Computed values

Calculations on tetragonal Ag1 Cu1 In2 Se4 (space group I-4, tetragonal) with r2SCAN+rVV10 yield a percent expansion of the a axis for 1% volume expansion of 0.35 and a percent change in lattice parameter c per 1% change in volume of 0.29.

With DFT (PBEsol), we obtain for orthorhombic In1 Zr3 (space group Pmmm, orthorhombic) a softest optical mode frequency at q = 0 (negative if unstable) of 111.2 1/cm, a λ of 0.822 and an electronic mean free path ℓ at 300 K of 2.646 nm.

Calculations on Fe3V(PO4)6 (space group R3) with r2SCAN+U yield a density of 2.95 g/cm³.

With r2SCAN meta-GGA, we obtain for Np-237 Mossbauer data on rhombohedral Li7 Np1 O6 (space group R3, rhombohedral) a δIS (Np, rel. to NpAl2) of -39 mm/s.

Calculations on Be4B on a c-BN (110) substrate with r2SCAN meta-GGA yield a specific interface energy γi of 3.51 J m-2.

Calculations on cubic C1 Ge3 Hf4 (space group Pm-3m, cubic) with DFT (PBEsol) yield an atomic volume of 17.6 A^3/atom.

With r2SCAN+U, we obtain for tetragonal Ca1 Mg6 Ni1 O8 (space group P4/mmm, tetragonal) a modulus of rigidity of 118 GPa, a Young's modulus E of 285 GPa, a Poisson coefficient of 0.20, a density of 3.90 g/cm³, a bulk modulus (K) of 160 GPa and a universal anisotropy factor AU of 0.04.

With r2SCAN meta-GGA, we obtain for monoclinic Bi1 Cu1 O1 Se2 Sr1 (space group P21/m, monoclinic) an electron effective mass along b of 0.16 m₀, an electron effective mass along the a axis of 1.9 m₀ and an out-of-plane (⊥ ab) electron effective mass m* of 16 m₀.

Calculations on hexagonal Fe3 Nb2 Pt1 (space group P63/mmc, hexagonal) with r2SCAN meta-GGA yield a volume-normalised absorption cross-section of a small spherical particle in water over 400–700 nm of 12 μm²/μm³ and a volume-normalised absorption cross-section of a small spherical particle in water over 700–1350 nm of 3.7 μm²/μm³.

With r2SCAN+rVV10, we obtain for monoclinic As1 Bi1 Sb2 Sr6 (space group P21/c, monoclinic) a ΔHf of -1.18 eV per atom.

With r2SCAN meta-GGA, we obtain for Ru4Al13 (space group C2/m) a L* of 70, a CIE a* of -1, a CIELAB b* of -1 and a colour coordinate C* (CIELAB) of 1.

With G0W0 from HSE06, we obtain for Cs2MgSn3Se8 (space group P212121) (on the r2SCAN+rVV10 structure) a computed smallest valence-to-conduction band separation at the same k-point of 2.87 eV. As measured, Cs2MgSn3Se8 (P212121) has a band gap of 1.92 eV (orthorhombic).

Calculations on cubic Be3 Si1 W2 (space group P4332, cubic) (pH: 7) with a Pourbaix diagram (r2SCAN, with tabulated energies of ions and oxides) yield a Gibbs free energy relative to the stable Pourbaix phases at 0 V and pH 7 of 2.47 eV per atom, a fraction of non-O, non-H atoms dissolved or released as gas at pH 7 and 0 V of 33 % and a PBR based on oxygen-containing solid products (pH 7, 0 V) of 1.4.

Calculations on orthorhombic Pa1 Pd1 S3 Tl1 (space group Cmcm, orthorhombic) with r2SCAN+rVV10 yield an atomic volume of 23.1 A^3/atom.

With r2SCAN+rVV10, we obtain for Pnnm CaBr2(110) on Pnma LaLuO3(111) an interfacial work of separation of 0.633 J m-2, a shortest interatomic distance across the interface of 2.13 Å and a dipole potential step across the interface of 1.65 eV.

Calculations on MgBeSn2As4 (space group I-4) with HSE06 hybrid DFT yield a computed band gap Eg of 1.27 eV.

Calculations on monoclinic N1 P1 Y10 (space group P2/m, monoclinic) (+2% biaxial strain parallel to (001)) with r2SCAN meta-GGA yield a softest optical mode frequency at q = 0 (negative if unstable) of 32.88 1/cm.

Calculations on monoclinic Pt1 Se4 Ta1 (space group P2/m, monoclinic) with PET-OMat-S (machine-learned potential) (remark: doubtful: it includes the strain energy of another functional's geometry) yield an energy per atom referenced to the P-3m1-ordered phase with 0% unlike pairs of 90.04 meV atom⁻¹.

With r2SCAN+rVV10, we obtain for a film of AlB2-type ThNi2 (0001) on cubic Ge (111) (remark: this method failed a lab check: work of separation) an interfacial work of separation of 3.09 J m-2.

With r2SCAN meta-GGA, we obtain for orthorhombic O7 Te1 Y3 (space group Cmcm, orthorhombic) an O 2p PDOS per atom integrated over occupied states of 4.9 and a band center ε_2p − EF of occupied O states of -4.66 eV.

With PET-MAD-S 1.6 (machine-learned potential), we obtain for rhombohedral Cu3 Rh2 (space group R-3m, rhombohedral) (+0.5% biaxial strain parallel to (0001)) a softest optical mode frequency at q = 0 (negative if unstable) of 72.12 1/cm.

Calculations on tetragonal In2 P1 Pt8 (space group P4/mmm, tetragonal) with r2SCAN meta-GGA yield a modulus of rigidity of 68.0 GPa, a Young's modulus E of 185 GPa, a Poisson coefficient of 0.36, a density of 17.3 g/cm³, a bulk modulus (K) of 223 GPa and a universal anisotropy factor AU of 0.52.

Calculations on tetragonal Ge1 Sc1 Zn2 (space group P4/mmm, tetragonal) with r2SCAN meta-GGA yield an interband ε2 at 0.5 eV of 20, an interband ε2 at 0.75 eV of 20, an interband ε2 at 1 eV of 18, an interband ε2 at 1.25 eV of 22, an interband ε2 at 1.5 eV of 31 and an interband ε2 at 2 eV of 36.

Calculations on monoclinic In1 Li4 S8 Sb1 Zn2 (space group C2, monoclinic) with r2SCAN+rVV10 yield a ΔHf of -0.98 eV per atom.

Calculations on tetragonal Nb2 Ni2 Rh1 (space group P4/mbm, tetragonal) with r2SCAN meta-GGA yield an atomic volume of 14.1 A^3/atom.

With r2SCAN+U, we obtain for orthorhombic Ba1 Mn3 O12 P3 (space group Imma, orthorhombic) an energy above hull (E_hull) of 0.0 meV atom⁻¹ and a density of 3.98 g/cm³.

With r2SCAN meta-GGA, we obtain for monoclinic Ag1 Au4 Mg1 (space group C2/m, monoclinic) a bulk modulus of 125 GPa.

Calculations on monoclinic Ba1 Br2 Hg1 O2 Pb1 (space group Cm, monoclinic) with SevenNet-l3i5 (machine-learned potential) yield a Voigt–Reuss–Hill shear modulus of 11.79 GPa, a Young's modulus (Voigt–Reuss–Hill average) of 30.87 GPa, a ν_VRH of 0.309, a longitudinal sound speed in the polycrystalline material of 2.552 km/s, a S-wave velocity of the polycrystalline material of 1.341 km/s and a Debye temperature derived from elastic moduli of 149.4 K.

Calculations on VO2(M1) (temperature: 300) with Boltzmann equation in PET-OMat, on a structure that the potential relaxed and DFT didn't (remark: without scattering by spins) yield an average κL at 300 K (MLIP, BTE) of 14.11 W/(m·K), a lattice contribution to the thermal conductivity at 300 K, maximum over all directions (Boltzmann transport, machine-learnt potential) of 16.42 W/(m·K), a lattice contribution to the thermal conductivity at 300 K, minimized over direction (Boltzmann equation, ML interatomic potential) of 12.95 W/(m·K), a MLIP-based Boltzmann-transport lattice thermal conductivity anisotropy (highest/lowest direction) at 300 K of 1.27, an average isotopically pure lattice thermal conductivity at 300 K (BTE, machine-learning potential) of 14.14 W/(m·K) and a lattice thermal conductivity along the a axis at 300 K from the Boltzmann transport equation with a machine learning interatomic potential of 12.95 W/(m·K). When it is measured, the thermal conductivity is 3.5 W/(m K) (polycrystal, 99% dense, 295 K, laser flash).

With HSE06 hybrid DFT, we obtain for TiVGe (space group I4/mmm) (+1% uniaxial strain along [100]) a density of states N(E) averaged over approximately EF ± 0.2 eV of 0.407 states/eV per atom, an E_strained − E_unstrained of -0.084 meV atom⁻¹ and a uniaxial stress σ (positive in tension) of -0.040 GPa.

With r2SCAN meta-GGA, we obtain for orthorhombic Au3 La1 Sr1 (space group Cmcm, orthorhombic) a volume-normalised absorption cross-section of a small spherical particle in water over 400–700 nm of 27 μm²/μm³ and a volume-normalised absorption cross-section of a small spherical particle in water over 700–1350 nm of 6.7 μm²/μm³.

With HSE06 hybrid DFT, we obtain for cubic Gd3 In5 O12 (space group Ia-3d, cubic) a computed band gap Eg of 3.40 eV.